First-principles data

formula, symmetry, system, measured, theory, remark, result
wurtzite MnO, P63mc, -, -, r2SCAN+U, -, depth of the polar well 14.5 meV per atom; barrier to reversing the polarisation 30.2 meV per atom
Ni2SnBi, P-3m1, periodic 2/2 multilayer, -, DFT-PBEsol, -, bulk modulus 117 GPa
CaZn2P2, P-3m1, -, -, DFT-PBE, -, calculated band gap 0.9 eV
Ba5SrIn2O2, I4/mmm, -, -, r2SCAN+rVV10, -, density 5.41 g/cm³; cohesive energy 3.85 eV/atom
hexagonal La2O2S, P-3m1, -, "thermal conductivity = 0.05 W/(cm K), or 5 W/(m K) (hexagonal, single crystal)", DFT-PBEsol, -, lowest optical phonon at the zone centre (negative if imaginary) 105.8 cm⁻¹; mean lattice thermal conductivity at 300 K 11.59 W/(m K); lattice thermal conductivity across the c axis at 300 K 12.80 W/(m K); lattice thermal conductivity along the c axis at 300 K 9.161 W/(m K); mean lattice thermal conductivity at 300 K with a single isotope of each element 11.61 W/(m K)
BeMnSiO4, I-4, "double counting: following, kelvin: 600", -, "PBEsol+DMFT at 600 K, paramagnetic", -, gap of the paramagnet by DMFT 5.6 eV; paramagnet's largest lasting local moment along one axis by DMFT 4.9 μB; largest instantaneous local moment along one axis by DMFT 4.88 μB
Nb2ZnC, P63/mmc, -, -, DFT-PBEsol, -, resistivity at 300 K of a square wire 8 nm wide 79.0 μΩ cm
Zn(ClO2)2, P-1, -, -, DFT-r2SCAN, -, density 3.37 g/cm³; energy above competing phases 350 meV/atom; cohesive energy 2.46 eV/atom
anti-ThCr2Si2-type Gd2BiO2, -, -, -, DFT-r2SCAN, -, volume 21 Å³ per atom
c-boron arsenide, -, under biaxial strain of +3% in the (001) plane, "unstrained BAs (F-43m): thermal conductivity = 1000 W/(m K); unstrained BAs (zincblende, F-43m): thermal conductivity = 1300 W/(m K) (single crystal, 298 K), thermal conductivity = 11.4 W/(cm K)", DFT-PBEsol, -, lowest optical phonon at the zone centre (negative if imaginary) 661.4 cm⁻¹; mean lattice thermal conductivity at 300 K 1037 W/(m K); lattice thermal conductivity across the c axis at 300 K 1055 W/(m K); lattice thermal conductivity along the c axis at 300 K 1002 W/(m K); mean lattice thermal conductivity at 300 K with a single isotope of each element 1176 W/(m K)
strontium nitride iodide (Sr2NI), R-3m, -, -, DD-r2SCANH with spin-orbit coupling, -, excess of the least direct gap over the band gap by DD-r2SCANH 0.00 eV
A15 Mo3Ga, Pm-3n, -, "volume = 15.05 Å³/atom (45 K, diffraction)", DFT-PBEsol, -, volume 15 Å³ per atom
Sc2BC2(110) surface, I4/mmm, slab thickness = 4.7 Å, -, PET-OMat-S (machine-learned potential), -, surface energy 1.2 J/m²
InAl2N3, P3m1, under biaxial strain of -1.5% in the (0001) plane, -, PBEsol on HSE06 bands+SOC, -, "electron mobility at 300 K (mean over directions) 676.3 cm²/(V s); electron mobility at 300 K (in the strained plane, on average) 582.4 cm²/(V s); electron mobility at 300 K (normal to the strained plane) 864.0 cm²/(V s); hole mobility at 300 K (mean over directions) 24.39 cm²/(V s); hole mobility at 300 K (in the strained plane, on average) 36.39 cm²/(V s); hole mobility at 300 K (normal to the strained plane) 0.396 cm²/(V s)"
TiMoNH(11-20) surface, R3m, slab thickness = 4.4 Å, -, DFT-PBE, -, density of states within about 0.2 eV of the Fermi level 0.594 states/eV per atom
ZrBH, P63/mmc, -, -, DFT-PBE, -, density 5.88 g/cm³; energy above competing phases 12 meV/atom; cohesive energy 5.69 eV/atom; states at Fermi level 0.13 per eV per atom
barium diselenide (BaSe2), C2/c, -, -, r2SCAN+rVV10, -, net magnetic moment 0.0 μB per atom
K3Au3PbPo, R3m, -, -, r2SCAN+rVV10, -, formation energy -0.4 eV per atom
Sr(HF2)2, P4/mmm, -, -, DFT-HSE06, -, calculated band gap 9.3 eV
BaCo2O4, Ama2, -, -, DFT-r2SCAN, -, density 4.96 g/cm³; energy above competing phases 72 meV/atom; cohesive energy 5.03 eV/atom
TiMnSi, P-62m, NSP calculation, -, DFT-r2SCAN, -, density 5.65 g/cm³; cohesive energy 4.79 eV/atom; states at Fermi level 0.355 per eV per atom
rock-salt CaS, Fm-3m, +1.6% biaxial strain in the (111) plane, unstrained CaS (Fm-3m): band gap = 4.4 eV, PBE0@PBE, -, calculated band gap 4.1 eV
Ru2Pd2Be3, I4/mmm, -, -, PBEsol with the coupling to phonons, -, Sommerfeld coefficient γ 12.28 mJ/(mol K²)
CaGeN2, R-3m, -, -, DFT-PBEsol, doubtful: the cell is unstable against strain in DFT, elastic constant C11 89.08 GPa; elastic constant C12 33.24 GPa; elastic constant C13 46.36 GPa; elastic constant C33 218.3 GPa; elastic constant C44 -8.63 GPa
KSrIrH6, F-43m, -, -, DFT-r2SCAN, -, density 4.65 g/cm³; energy above competing phases -40 meV/atom; cohesive energy 3.28 eV/atom
zirconium tin carbide MAX phase, -, -, -, r2SCAN+rVV10, -, "spin polarisation of the current, negative for the minority spin 0.0 %; root-mean-square Fermi velocity 6.51 10⁵ m/s; lowest plasma frequency of any direction 3.35 eV; resistivity times mean free path 15.0 10⁻¹⁶ Ω m²; resistivity times mean free path, along the best axis 12.3 10⁻¹⁶ Ω m²; resistivity times mean free path, along the worst axis 26.5 10⁻¹⁶ Ω m²"
titania (TiO2), P6222, "(10-11) slab, slab thickness = 7.8 Å", "bulk TiO2 (anatase, I41/amd): smallest direct gap = 3.5 eV", DFT-r2SCAN, -, calculated smallest direct gap 3.972 eV
InGa2Al2As5, Cm, +1% biaxial strain in the (001) plane, -, DFT-PBE, -, mean electron effective mass 0.04 electron masses
zinc silicon nitride (ZnSiN2), R-3m, under biaxial strain of -1.6% in the (0001) plane, -, DFT (LDA), -, calculated smallest direct gap 2.930 eV
CsMgFeS3, Ama2, -, -, r2SCAN+rVV10, -, formation energy -1.1 eV per atom
Ba4OBr6, P63mc, temperature: 300, -, r2SCAN+rVV10, -, lattice thermal conductivity in its best direction at 300 K by the Boltzmann equation in r2SCAN 0.73 W/(m K); mean lattice thermal conductivity with one isotope of each element at 300 K by the Boltzmann equation in r2SCAN 0.73 W/(m K); share of the heat-carrying phonons' scattering that is by four-phonon collisions at 300 K by the Boltzmann equation in r2SCAN 12 %; free path beyond which half of the heat is carried at 300 K by the Boltzmann equation in r2SCAN 15.4 nm
Ba–O pair in the 20 nm Ga18In18N36 layer, -, -, -, VASP (PBE+U), -, level above the valence edge 0.6068 eV; barrier to electron capture 0.234 eV; log10 of the SRH lifetime -7.93 s; log10 of the internal quantum efficiency at 10 A/cm² -1.45 %